At the PBE level, LaZn5 (space group P6/mmm) shows a volume of 18.4 Å³/atom. In experiments on it, the volume is 18.36 Å³/atom (296 K, diffraction). According to PBEsol+DMFT at 600 K, paramagnetic, lithium cobalt silicate (Li2CoSiO4) (space group No. 82) (double counting: following, kelvin: 600) has a paramagnet's largest lasting local moment along one axis by DMFT of 2.9 μB and a largest instantaneous local moment along one axis by DMFT of 2.89 μB.